Simulation summary

| Compound | Space group | Theory | Remark | Result | experiment |
|---|---|---|---|---|---|
| C15 HfV2 | - | r2SCAN+D4 | in the listed cell's axes, as a mean over any domains of the calculated I4_1/amd structure | C11 179 GPa; C12 92.6 GPa; C13 92.6 GPa; C33 179 GPa; C44 30.3 GPa; C66 30.3 GPa | C11 128 GPa (Laves C15, 200 K), C12 102 GPa (Laves C15, 200 K), C44 17 GPa (200 K, sound velocity) |
| RbNaFe2Cl8 | C2/m | r2SCAN+U+rVV10 | - | splitting between the top valence band and the next same-spin band 0.00 eV | - |
| BaCu2SnSeS3 | P1, no. 1 | r2SCAN and r2SCAN+rVV10 | signs depend on the cell's orientation | Pockels coefficient r51 -3.17 pm/V; Pockels coefficient r13 -2.43 pm/V; Pockels coefficient r52 -1.32 pm/V; Pockels coefficient r33 1.28 pm/V; Pockels coefficient r63 -1.28 pm/V; Pockels coefficient r41 -0.85 pm/V | - |
| Cr2TiSe6 | C2/m, no. 12 | r2SCAN+rVV10 | - | calculated band gap 0.00 eV | - |